First-principles data

According to rev-vdW-DF2, h-BN in P6<sub>3</sub>/mmc, no. 194 ((0001)-plane biaxial strain: -1.5%) has a computed VBM–CBM gap of 3.60 eV. In the lab, unstrained BN (hexagonal (α-BN), P63/mmc) shows a band gap of 6.0 eV (approximate).
According to B1WC, monoclinic Na<sub>4</sub>MgSi<sub>2</sub>Se<sub>6</sub> in C2, no. 5 ([100] axis strained uniaxially by -1%) has a computed VBM–CBM gap of 3.76 eV. When unstrained Na4MgSi2Se6 (C2) is measured, the band gap is 2.85 eV (UV-vis-NIR diffuse reflectance).
At the DFT (PBEsol) level, tetragonal ordered IrGe<sub>0.5</sub>Si<sub>0.5</sub> in P4/nmm, no. 129 shows a computed VBM–CBM gap of 0.00 eV.
According to TASK, monoclinic Ca<sub>3</sub>Al<sub>2</sub>As<sub>4</sub> in C2/c, no. 15 has a computed VBM–CBM gap of 2.03 eV.